According to r²SCAN, Ca$_{2}$MgCrN$_{4}$ in Pmn2$_{1}$ has a V/N of 14.4 Å^3/atom.
According to r²SCAN, Mg$_{3}$Ru$_{2}$Ga$_{3}$ in P$\bar{6}$2m has a V/N of 16.3 Å^3/atom.
According to r²SCAN, Li$_{4}$ScOsO$_{6}$ in C2 has a V/N of 9.4 Å^3/atom.
According to LDA, body-centered cubic sulfur hexafluoride (external pressure of 2 GPa) has a V/N of 11.5 Å^3/atom. Experimentally, SF6 (C2/m) at ambient pressure has a volume of 12.64 Å³/atom (diffraction).
According to GAM, AgBrK₂O in P4/mmm has a V/N of 26.7 Å^3/atom.
According to r²SCAN, GaAlO$_{3}$ in R3c has a V/N of 9.0 Å^3/atom.
At the r²SCAN level, Dy$_{3}$Co$_{2}$Ga$_{9}$ in Immm shows a V/N of 17.0 Å^3/atom.
At the r²SCAN level, NbIr2 in I4/mmm shows a V/N of 15.8 Å^3/atom.